First-principles data

We ran HSE06 hybrid DFT on Mg2CdZn2Se5 in Imm2 and found that its calculated band gap is 2.38 eV.

When MgPu2Cl6 in C2/m is calculated with r2SCAN+rVV10, the calculated band gap is 0.13 eV.

We ran HSE06 hybrid DFT on InSb2O4Cl in P4/mmm and found that its calculated band gap is 1.98 eV.

We ran r2SCAN meta-GGA on CaCo3Si2 in Imma and found that its calculated band gap is 0.00 eV.

We ran HSE12 on Zr5In3(110) in Fmmm (film 12.7 angstroms in thickness) and found that its calculated band gap is 0.00 eV.

When CaPb4Se2S3 in C2/m is calculated with HISS, the calculated band gap is 1.67 eV.

In the lab, SnS2 (2H, P-3m1) at ambient pressure shows a band gap of 2.2 eV (indirect). When 2H-SnS2 in P-3m1 (at 4.5 GPa) is calculated with HSE06+D3(BJ), the calculated band gap is 1.93 eV.

When Pd4S in P-421c (uniaxial strain ∥ [100]: +1.2%) is calculated with r2SCAN+SOC, the calculated band gap is 0.00 eV.

We ran HSE06 hybrid DFT on Ag2TcCl4F2 in C2/m and found that its calculated band gap is 2.71 eV.

When CuInTiTe3 in Cmcm is calculated with HSE06 hybrid DFT, the calculated band gap is 0.00 eV.

When CuAlSiTe4 in I-4 is calculated with AK13, the calculated band gap is 1.66 eV.

We ran HSE06 hybrid DFT on Tl3Ac2UTe6 in C2/m and found that its calculated band gap is 1.60 eV.

We ran HSE06 hybrid DFT on BeSiN2 in P-4m2 and found that its calculated band gap is 4.72 eV.

When trigonal silver dicyanamide (AgC2N3) (under +6.75% shear between [0001] and [11-20]) is calculated with HSE06 hybrid DFT, the calculated band gap is 4.39 eV.

We ran HSE06 hybrid DFT on Na2NpPuCl8 in P2/m and found that its calculated band gap is 2.69 eV.

We ran r2SCAN+U on NiHfO3 in R3c and found that its calculated band gap is 4.01 eV.

When TlPF6 in R-3 is calculated with HSE06 hybrid DFT, the calculated band gap is 7.36 eV.

We ran HSE06 hybrid DFT on BaCa7Cd2O10 in R-3m and found that its calculated band gap is 3.90 eV.

We ran HSE06+D3(BJ) on HfSnSe4 in P2/m (in the HfTiSe4 lattice) (remark: doubtful) and found that its calculated band gap is 0.31 eV.

When Sn7S2SeTe4 in R3m (on the lattice of Ge7S2SeTe4) is calculated with HSE06 hybrid DFT, the calculated band gap is 0.00 eV.

When Cd5HgS3Te3 in Cm is calculated with TPSSh, the calculated band gap is 1.00 eV.

When ordered Mg0.4Cd0.6S in R3m ((0001) in-plane biaxial strain of +1.5%, no out-of-plane cell relaxation) is calculated with SCAN, the calculated band gap is 2.02 eV.

We ran r2SCAN meta-GGA on Mg4Ir2Au in I4/mmm and found that its calculated band gap is 0.00 eV.

When Nb5Au in P4/mmm is calculated with r2SCAN meta-GGA, the calculated band gap is 0.00 eV.

We ran HSE06 hybrid DFT on a randomly substituted solid solution of CdxMg1−xTe (x = 0.629) in F-43m and found that its calculated band gap is 2.17 eV.

In experiments on V2O5 (orthorhombic alpha-V2O5, Pmmn), the optical gap is 2.47 eV (powder, UV-Vis absorption). We ran HSE06 hybrid DFT on V2O5 in Cmcm and found that its calculated band gap is 3.70 eV.

We ran HISS on CoIn2 in Fddd (uniaxial strain ∥ [001]: +1.5%) and found that its calculated band gap is 0.00 eV.

When Ti2CAs in R-3m is calculated with HSE06 hybrid DFT, the calculated band gap is 0.00 eV.

When HoCuSeS in P3m1 is calculated with r2SCAN+rVV10 (remark: 4f levels left out), the calculated band gap is 1.44 eV.

When PrAgAl2 in R-3m is calculated with r2SCAN meta-GGA (remark: 4f levels left out), the calculated band gap is 0.00 eV.

Measurements on CuInSe2 (chalcopyrite, I-42d) find a band gap of 1.0 eV (298 K). We ran r2SCAN+rVV10 on CuInSe2 in P-4m2 and found that its calculated band gap is 0.00 eV.

We ran HSE06 hybrid DFT on CaB2O4 in P21 and found that its calculated band gap is 8.39 eV.